BeHg4Se5 in I-4, +1% biaxial strain in the (001) plane by vdW-DF2 -> mean atomic volume 30.3 Å³/atom
C10H12Cl2CuN4O2 in P-1 by r2SCAN+rVV10 -> mean atomic volume 9.8 Å³/atom; vs experiment: volume 10.40 Å³/atom (123 K, diffraction)
O′3-Na3Ni2SbO6 by r2SCAN+U -> mean atomic volume 10.8 Å³/atom
InAlTe2 in Cm by HSE06 hybrid DFT -> mean atomic volume 32.6 Å³/atom
RaTi(BO3)2 in R-3m by r2SCAN meta-GGA -> mean atomic volume 12.3 Å³/atom
NaCaP in P4/nmm by r2SCAN meta-GGA -> mean atomic volume 28.3 Å³/atom
AlB2-type ScB2 by DFT-LDA -> mean atomic volume 9.5 Å³/atom; vs experiment: volume 10.08 Å³/atom (diffraction)
MgZrRh in P4/nmm by DFT (PBEsol) -> mean atomic volume 17.9 Å³/atom
CsRbCd2Bi2 in P4mm by PET-MAD-S 1.6 (machine-learned potential) -> mean atomic volume 37.8 Å³/atom
TiPdNiAl in F-43m by AM05 -> mean atomic volume 13.6 Å³/atom
Ba2Fe3B5 in C2 by r2SCAN meta-GGA -> mean atomic volume 14.2 Å³/atom
AgTlTe2 in C2/m by HSE06 hybrid DFT -> mean atomic volume 28.0 Å³/atom; vs experiment: AgTlTe2 (I-4m2): volume 29.23 Å³/atom (diffraction)
ScPtC2 in P4/nmm by DFT (PBEsol) -> mean atomic volume 12.1 Å³/atom
Sr3O2(SO4) in P-1 by r2SCAN meta-GGA -> mean atomic volume 14.7 Å³/atom
BaIrO3 in C2/c by r2SCAN meta-GGA -> mean atomic volume 13.7 Å³/atom; vs experiment: BaIrO3 (Pm-3m): volume 13.79 Å³/atom (diffraction)
TaGaF3 in Pm-3m by r2SCAN meta-GGA -> mean atomic volume 15.0 Å³/atom
La3Cu4Sb4O2 in I4/mmm by r2SCAN meta-GGA -> mean atomic volume 20.9 Å³/atom
Li4Sr3Si2N6 in C2/m by r2SCAN meta-GGA -> mean atomic volume 12.2 Å³/atom
CsCl-type HfRu by r2SCAN meta-GGA -> mean atomic volume 16.9 Å³/atom; vs experiment: volume 16.77 Å³/atom (diffraction)
MgHgGe2As4 in I-4, -2.4% uniaxial strain along [001] by PET-OMAD-S (machine-learned potential) -> mean atomic volume 24.6 Å³/atom
La5Nb2O12 in C2/m, uniaxially strained by +2.25% along [100] by MACE-MPA-0 (machine-learned potential) -> mean atomic volume 15.8 Å³/atom
HgZnSeTe in I212121, at p = 8 GPa by Stillinger-Weber (force field) -> mean atomic volume 25.0 Å³/atom
Sr2SbF in Cmce by r2SCAN meta-GGA -> mean atomic volume 30.3 Å³/atom
Ti5Ga2N in I4/mmm by r2SCAN meta-GGA -> mean atomic volume 14.5 Å³/atom